Calculated properties

Compound; Space group; System; Functional; Result; lab value
Al3 Co1 Si2 Ti3; P6̄2m; -; r²SCAN; "magnetic polarization J 0.21 T; spin polarization at EF 24 %"; -
Cl1 Np1 O1; R3̄m; -; r2SCAN+rVV10; "calculated smallest direct band-gap energy Eg,dir 1.11 eV; calculated Eg^SOC 0.89 eV"; -
monoclinic NbTe₂; C2/m; -; r2SCAN+rVV10; avg. Im ε_inter for λ from 800 to 2500 nm 20; -
Ag2 Cd1 Si1 Te4; I4̄2m; Te-on-Si antisite defect (Te_Si), at the allowed chemical potentials that minimize its formation energy; r2SCAN+rVV10 with HSE06 band edges; "E_f(q = +2, EF = E_VBM) 1.47 eV; E_f(q = +1, EF = E_VBM) 1.23 eV; E_f(q = 0, EF = E_VBM) 1.38 eV; E_f(q = -1, EF = E_VBM) 2.38 eV; E_f(q = -2, EF = E_VBM) 3.58 eV"; -
ordered Ba₁.₅Ca₀.₅SnO₃; P3̄m1; p-type carriers; HSE06 + SOC; "Seebeck coefficient at 600 K and a carrier concentration of 1e+18 cm⁻³ 557 uV/K; Seebeck coefficient at 600 K and a carrier concentration of 1e+19 cm⁻³ 360 uV/K; Seebeck coefficient at 600 K and a carrier concentration of 1e+20 cm⁻³ 177 uV/K; Seebeck coefficient at 600 K and a carrier concentration of 1e+21 cm⁻³ 54 uV/K"; -
3R-GaSe; -; -; HSE06+D3; V/N 25.0 A^3/atom; GaSe (P63/mmc): volume 24.24 Å³/atom (diffraction)
NiMn2O6; P-31m; -; r2SCAN+U; "imaginary part of the dielectric constant due to interband transitions at 0.5 eV 13; imaginary part of the dielectric constant due to interband transitions at 0.75 eV 10; imaginary part of the dielectric constant due to interband transitions at 1 eV 16; imaginary part of the dielectric constant due to interband transitions at 1.25 eV 8.0; imaginary part of the dielectric constant due to interband transitions at 1.5 eV 3.7; imaginary part of the dielectric constant due to interband transitions at 2 eV 1.6"; -
La2 Mg1 O12 Sr2 Ti3; P1; -; HSE; "high-frequency dielectric constant 4.70; index of refraction 2.17; birefringence δ 0.028; optical reflectivity at photon energies below Eg 0.136; high-frequency polarizability α∞ 31.8 Å³ per formula unit"; -